Calculated properties

HSE06 run on PdTeS in P2_1 finished: calculated lowest direct bandgap = 1.37 eV
HSE06 run on radium lanthanum bismuth oxide Ra2LaBiO6 in R3 finished: calculated lowest direct bandgap = 3.53 eV
LDA run on Nowotny–Juza lithium zinc arsenide, -1% equibiaxial strain in (001) finished: strain energy = 1.433 meV per atom, mean biaxial stress (tension positive) = -1.373 GPa
r2SCAN run on Cs4Pb3P4S15 in P1 finished: crystallographic density D_x = 3.67 g/cc, atomization energy per atom = 3.46 eV per atom
PBE run on tetragonal PdO in P42/mmc, at 5 GPa finished: V/N = 12.6 Å3/atom [measured: PdO (P42/mmc) at ambient pressure: volume 12.23 Å³/atom (diffraction)]
r2SCAN run on HgSn(BO3)2 in R-3 finished: electron density-of-states effective mass = 0.46 mₑ, m*_e along the lightest axis = 0.39 mₑ, maximum directional electron effective mass = 0.65 mₑ, energy of the next band above the CBM at the same k-point, relative to the CBM = 3.48 eV, hole DOS mass = 5.65 mₑ, hole effective mass in the lightest direction = 1.51 mₑ
PBE run on lanthanum yttriate (LaYO3) in R3c finished: magnetization M = 0.00 μ_B/atom
PET-OMAD-S (machine-learned potential) run on carbon dioxide-V finished: arithmetic mean of the Voigt and Reuss shear moduli = 127.2 GPa, polycrystalline Young's modulus (Hill) = 295.7 GPa, second-order elastic constant C11 = 314.5 GPa, second-order elastic constant C12 = -28.07 GPa, second-order elastic constant C13 = 120.2 GPa, second-order elastic constant C33 = 304.8 GPa [measured: CO2 (solid, Pa-3): Young's modulus 13.12 GPa (80 K)]
PBEsol run on B1 calcium monosulfide, 1 GPa finished: second-order elastic constant C44 = 33.75 GPa, Poisson's ratio (Voigt–Reuss–Hill average) = 0.230, polycrystalline P-wave velocity = 6.747 km/s, transverse wave speed c_T in a polycrystalline solid = 3.995 km/s, Debye characteristic temperature from elastic data = 469.8 K
PBEsol run on scandium yttrium aluminum nitride ScYAl2N4 in R3m, lattice parameters set to ScInAl2N4 values finished: average nearest-neighbor distance ⟨d_NN⟩ = 2.135 Å, average nearest-neighbor distance at the 6-coordinate Y site = 2.296 Å
HSE06 run on NaCuCO3 in Ibca finished: calculated lowest direct bandgap = 3.88 eV
r2SCAN+rVV10 run on sodium aluminum telluride NaAlTe2 in I-42d finished: crystallographic density D_x = 3.84 g/cc, atomization energy per atom = 3.27 eV per atom
HSE06 run on K2Ca(TeO3)2 in R-3m finished: calculated band gap E_g = 4.89 eV
r2SCAN run on beryllium tungstate (BeWO4) in F-43m finished: conduction-band effective mass = 2.79 mₑ
r2SCAN+rVV10 run on Mn2SeS in R-3m finished: maximum atomic magnetic moment μ_max = 4.29 Bohr magnetons, μ_0M = 0.00 T, energetic preference for ferromagnetism over the lowest-lying alternative ordering = -116 meV per magnetic atom
LDA, for one domain at 0 K run on zirconium titanate (ZrTiO4) in Pca2_1 finished: unsigned longitudinal piezoelectric modulus d in the c direction = 0.0 pC/N
VASP (PBEsol) run on 4H polytype of SiC containing 10^19.5 Al dopant atoms/cm³ after growth at 1550 °C in a 10^0 bar hydrogen ambient with anion share 1 (remark: hydrogen from H2 or its compound with the anion, whichever gives it the lower chemical potential) finished: common logarithm of the number of holes per cubic centimeter = 18.75, E_A − E_V = 0.160 eV, thermodynamic supersaturation = -0.400 eV
r2SCAN run on D019 NbCo3 finished: maximum atomic magnetic moment μ_max = 1.22 Bohr magnetons, μ_0M = 0.00 T, magnitude of the spin polarization at the Fermi level = 0.0 %, energetic preference for ferromagnetism over the lowest-lying alternative ordering = -6 meV per magnetic atom [measured: NbCo3 (C15, Fd-3m): saturation moment per atom 0.128 μB]
PBE run on Ti-Nb-Ru compound Ti2NbRu3 in P4/mmm finished: V/N = 15.1 Å3/atom
PBE run on PrTiO2N in Pna2_1 finished: E_form = -2.61 eV per atom
PBEsol run on Li-Mg-Pt-Sn compound LiMgPtSn in F-43m, Zn-for-Mg substitution (Zn(Mg)), substitution level 1/8 finished: N(E) within ~0.4 eV of E_F = 0.255 states/eV per atom
r2SCAN run on stannic selenite (Sn(SeO3)2) in P2_1/c finished: V/N = 15.0 Å3/atom
r2SCAN run on strontium copper fluoride Sr2CuF6 in P2_1 finished: crystallographic density D_x = 4.32 g/cc, E_compound − E_competing phases = 28 meV per atom, atomization energy per atom = 4.84 eV per atom [measured: Sr2CuF6 (P-4b2): density 4.29 g/cm³ (powder, direct density measurement)]
r2SCAN+rVV10 run on RbNbBrCl5 in P1 finished: magnetization M = 0.00 μ_B/atom
rev-vdW-DF2 run on HfSeS in P3m1 finished: magnetization M = 0.00 μ_B/atom
r2SCAN run on Ni-Cu-Al compound NiCuAl in P3m1 finished: second-order elastic constant C13 = 93.32 GPa, second-order elastic constant C33 = 308.8 GPa, second-order elastic constant C44 = 57.75 GPa, isotropically averaged Drude plasma energy = 6.023 eV, in-plane Drude plasma frequency = 5.453 eV, ω_p ∥ c = 7.026 eV
rev-vdW-DF2 run on SnGeSb4Te8 in P2/m, sheet, 2 layers (remark: doubtful) finished: cleavage energy = 0.33 J/m^2
PET-OMat-S (machine-learned potential) run on SnSiO4 in Cmmm finished: V/N = 10.2 Å3/atom
PBEsol+DMFT at 600 K, paramagnetic run on magnesium manganese oxide Mg2MnO3 in P-3m1 finished: max. local √⟨m_z²⟩ (DMFT) = 4.85 Bohr magnetons, maximum persistent local magnetic moment along one axis in the paramagnetic state (DMFT) = 4.8 Bohr magnetons, paramagnetic bandgap E_g calculated with DMFT = 3.9 eV
r2SCAN run on Lu-Ga-Al compound Lu3Ga4Al5 in P4/mmm finished: bulk elastic modulus = 82 GPa
AM05 run on B3 beryllium selenide, -1.5% equibiaxial strain in (001) finished: conduction-band effective mass = 0.34 mₑ
r2SCAN run on sodium beryllium nitride NaBe2N2 in I4/mcm finished: E_form = -0.56 eV per atom